Calculations on KAg$_2$SbBr$_6$ (R3, #146) with r²SCAN+rVV10 yield a convex hull distance ΔE$_{hull}$ of 41 meV/atom, a cohesive energy (E$_{coh}$) of 2.71 eV/atom, a mass density of 4.61 g cm⁻³ and a formation energy per atom including spin-orbit coupling of -0.804 eV/atom.

Calculations on SrGe$_2$As$_2$ (P4$_2$mc, #105) with r²SCAN+rVV10 yield an arsenic electric field gradient (V$_{zz}$) of -19.4 ×10²¹ V/m², an arsenic electric field gradient (EFG) asymmetry parameter of 0.45, a magnitude of the As quadrupole coupling constant of 146 MHz and an As NQR frequency ν$_{NQR}$ (highest line) of 75.5 MHz.

With r2SCAN, we obtain for Sc2NiAs (Amm2) a formation energy per atom of -1.02 eV/atom.

Calculations on interstitial B in PKU-5 (Al4B6O15) with DD-RSH-CAM (remark: further charges may be stable) yield a (1+/3+) level relative to the valence band maximum of 4.23 eV, a (1+/3+) level's depth below the conduction band minimum of 6.20 eV, an acceptor ionization energy (1-/0) of 6.91 eV and a (1-/0) level's depth below the conduction band minimum of 3.52 eV.

Calculations on hexagonal BaZrSe$_3$ (P6$_3$/mmc, #194) with r²SCAN + spin-orbit coupling (remark: The undoped crystal's own electrons and holes change the coefficient by 10 μV/K or more up to 10¹⁹ per cm³ at 300 K, up to 10²⁰ at 600 K and up to 10²⁰ at 900 K, and the second set's often at heavier doping and lower temperature too. Those values hang on the gap, and on giving electrons and holes the same relaxation time. r2SCAN can close a real gap. HSE06 gives these bands a gap of 0.02 eV) yield a thermopower S (undoped, a direction, 300 K) of 83 μV K⁻¹, a thermopower S (undoped, a direction, 600 K) of 102 μV K⁻¹, a thermopower S (undoped, a direction, 900 K) of 132 μV K⁻¹, a Seebeck coefficient S$_c$ of the undoped material at room temperature of -183 μV K⁻¹, a Seebeck coefficient S$_c$ of the undoped material at 600 K of -178 μV K⁻¹ and a Seebeck coefficient S$_c$ of the undoped material at 900 K of -169 μV K⁻¹.

Calculations on KPaS2 (R-3m) with r²SCAN+rVV10 yield an unscreened plasma energy of the conduction electrons of 1.25 eV, a ħω of the lowest plasmon of 12.66 eV, a solar absorptance at zero transmittance of 75 %, a T$_{vis}$ of a 10 nm film of 75 % and an average imaginary part of the interband relative permittivity (800–2500 nm) of 8.4.

Calculations on a two-layer CaThBr$_6$ slab with r²SCAN+rVV10 yield a separation energy per unit area of 0.347 J/m^2, an in-plane interlayer spring constant per unit area (k$_∥$) of 43.4 GPa/nm and a vdW gap between facing atomic planes of 1.658 Å.

Calculations on Ti$_3$MoPd (Cmcm, #63) with r2SCAN yield an intraband plasma frequency of 3.20 eV, an rms Fermi velocity ⟨v_F²⟩^(1/2) of 2.93 ×10⁵ m/s, a ρλ of 15.0 ×10⁻¹⁶ Ω m², a minimum unscreened plasma frequency of 1.99 eV, a largest intraband plasma frequency of 3.74 eV and a ρ$_{0λ}$ along the best axis of 11.3 ×10⁻¹⁶ Ω m².

With r²SCAN + spin-orbit coupling, we obtain for electrons as charge carriers in PtSi$_3$P$_2$ (P1, #1) (remark: The undoped crystal's own electrons and holes change the coefficient by 10 μV/K or more up to 10¹⁸ per cm³ at 900 K, and the second set's often at heavier doping and lower temperature too. Those values hang on the gap, and on giving electrons and holes the same relaxation time. r2SCAN usually makes a gap too narrow. HSE06 gives these bands a gap of 1.00 eV) a Seebeck coefficient (1e+18 cm⁻³ doping, 900 K) of -339 μV K⁻¹, a Seebeck coefficient (1e+19 cm⁻³ doping, 900 K) of -365 μV K⁻¹, a Seebeck coefficient (1e+20 cm⁻³ doping, 900 K) of -208 μV K⁻¹ and a Seebeck coefficient (1e+21 cm⁻³ doping, 900 K) of -105 μV K⁻¹.

With HSE06, we obtain for Ti2VTe4 (Cm) a calculated smallest valence-to-conduction band separation at the same k-point of 0.62 eV.

Calculations on KSr$_2$Ta$_3$O$_{10}$ (P4/mmm, #123) with r2SCAN yield an ab-plane effective electron mass of 0.30 mₑ.

With MACE-MPA-0 (machine-learned potential), we obtain for La8Pd2Se2S3O (C2/m) a polycrystalline transverse sound velocity of 2.078 km s⁻¹ and a Debye temperature from elastic constants of 234.3 K.

With a learned potential, we obtain for amorphous Si20Ge18Te34.1Se27.9 a ρ of 4.182 g cm⁻³, an atomic number density of 29.90 atoms/nm³ and a mean coordination number (MCN) of 2.769.

With r2SCAN, we obtain for SrCuScSe$_2$S (Cmcm, #63) (at 600 K) a frequency at 50% cumulative lattice thermal conductivity for 100 nm grains of 61 cm^-1 and a frequency at 90% cumulative lattice thermal conductivity for 100 nm grains of 171 cm^-1.

Calculations on Ba$_2$Pt$_4$Zn$_5$ (Fmmm, #69) with r2SCAN yield an absorption cross section per unit volume of a small sphere in water from 400 to 700 nm of 22 μm²/μm³ and an absorption cross section per unit volume of a small sphere in water from 700 to 1350 nm of 5.6 μm²/μm³.

With r2SCAN, we obtain for Ca$_2$YPt$_2$ (P4/mbm, #127) a formation energy per atom of -0.94 eV/atom.

Calculations on a (101) film of PtTe (about 14 Å thick) with LDA yield a DOS within ~0.2 eV of E$_F$ of 0.125 states/eV per atom.

Calculations on Ge$_4$TeSe$_3$ (R3m, #160) with r²SCAN + spin-orbit coupling (remark: The undoped crystal's own electrons and holes change the coefficient by 10 μV/K or more up to 10¹⁸ per cm³ at 300 K, up to 10¹⁹ at 600 K and up to 10²⁰ at 900 K, and the second set's often at heavier doping and lower temperature too. Those values hang on the gap, and on giving electrons and holes the same relaxation time. r2SCAN usually makes a gap too narrow. HSE06 gives these bands a gap of 0.21 eV) yield a thermopower of the undoped material at room temperature assuming DOS-proportional scattering of -129 μV K⁻¹, a thermopower of the undoped material at 600 K assuming DOS-proportional scattering of -88 μV K⁻¹ and a thermopower of the undoped material at 900 K assuming DOS-proportional scattering of -68 μV K⁻¹.

Calculations on Na2PdRh2Se6 (C2/m) with r2SCAN yield a sodium electric field gradient (V$_{zz}$) of -0.27 ×10²¹ V/m², a sodium electric field gradient (EFG) asymmetry parameter of 0.24, a magnitude of the Na quadrupole coupling constant of 0.670 MHz, a Na NQR frequency ν$_{NQR}$ (highest line) of 0.338 MHz, a rhodium electric field gradient (V$_{zz}$) of 3.14 ×10²¹ V/m² and a rhodium electric field gradient (EFG) asymmetry parameter of 0.37.

Calculations on MgCoSi$_3$ (Cmmm, #65) with r2SCAN yield an intraband plasma frequency of 4.69 eV, an rms Fermi velocity ⟨v_F²⟩^(1/2) of 5.84 ×10⁵ m/s, a ρλ of 13.6 ×10⁻¹⁶ Ω m², a minimum unscreened plasma frequency of 3.00 eV, a largest intraband plasma frequency of 5.47 eV and a ρ$_{0λ}$ along the best axis of 10.3 ×10⁻¹⁶ Ω m².

Calculations on NiAl$_3$Ge$_3$ (Pmm2, #25) with r2SCAN yield a magnetization M of 0.00 μB/atom.

With r2SCAN, we obtain for CeCoSb$_2$ (P4/nmm, #129) a bulk resistivity times mean free path along the axis where the product is largest of 74.7 ×10⁻¹⁶ Ω m² and a degree of transport spin polarisation of 48 %.

With r2SCAN, we obtain for BaSrInGa (Amm2, #38) a barium electric field gradient (V$_{zz}$) of 3.97 ×10²¹ V/m², a barium electric field gradient (EFG) asymmetry parameter of 0.58, a magnitude of the Ba quadrupole coupling constant of 22.7 MHz, a Ba NQR frequency ν$_{NQR}$ (highest line) of 12.0 MHz, a strontium electric field gradient (V$_{zz}$) of -1.83 ×10²¹ V/m² and a strontium electric field gradient (EFG) asymmetry parameter of 0.32.

Calculations on SrAu$_5$Al (I-4m2, #119) with r2SCAN yield a strontium electric field gradient (V$_{zz}$) of -1.04 ×10²¹ V/m², a strontium electric field gradient (EFG) asymmetry parameter of 0.00, a magnitude of the Sr quadrupole coupling constant of 7.64 MHz, a Sr NQR frequency ν$_{NQR}$ (highest line) of 1.27 MHz, an aluminum electric field gradient (V$_{zz}$) of -1.28 ×10²¹ V/m² and an aluminum electric field gradient (EFG) asymmetry parameter of 0.00.

With LDA, we obtain for ScNb$_2$B$_6$ (P6/mmm, #191) a DOS within ~0.2 eV of E$_F$ of 0.204 states/eV per atom.

Calculations on Ba2CuSi2O7 (P-421m) with HSE06 yield an atomic volume of 15.3 Å³ per atom. Experiment gives it a volume of 15.19 Å³/atom (diffraction).

Calculations on Pd$_5$Bi$_6$ (Immm, #71) with r2SCAN yield an unscreened plasma energy of the conduction electrons of 5.37 eV, an unscreened plasma energy (minimum over polarisation directions) of 4.87 eV, a ħω of the lowest plasmon of 10.72 eV, a −ε′/ε″ (633 nm) of 0.54, a solar absorptance at zero transmittance of 34 % and a T$_{vis}$ of a 10 nm film of 28 %.

With r2SCAN, we obtain for CeHf7O16 (P1) a bulk elastic modulus of 212 GPa.

Calculations on Li$_4$Sr$_4$Ga$_3$AlN$_8$ (P-1, #2) with an estimate of Ce³⁺'s light (r²SCAN+U ΔSCF and a learned potential's force constants, scaled to measurement) yield an est. Ce(III) 5d-to-4f transition energy in emission of 1.61 eV.

With r²SCAN+U, we obtain for Mn$_2$ZrF$_8$ (C2/m, #12) a magnetization M of 0.00 μB/atom.

Calculations on KSbClF$_3$ (Pbca, #61) with r2SCAN yield a valence-band separation E$_{v1}$ − E$_{v2}$ of 0.00 eV.

Calculations on KrH$_2$ (P4$_2$/mnm, #136) with r²SCAN+rVV10 (remark: doubtful) yield a lowest ω$_{opt}$(Γ) (< 0 if imaginary) of -44.97 cm^-1.